The measured electron affinity of potassium is 48 kJ/mol. For calcium, the electron affinity is 2.4 kJ/mol. Scandium's electron affinity is 17 kJ/mol. The electron affinity of titanium is 7.3 kJ/mol.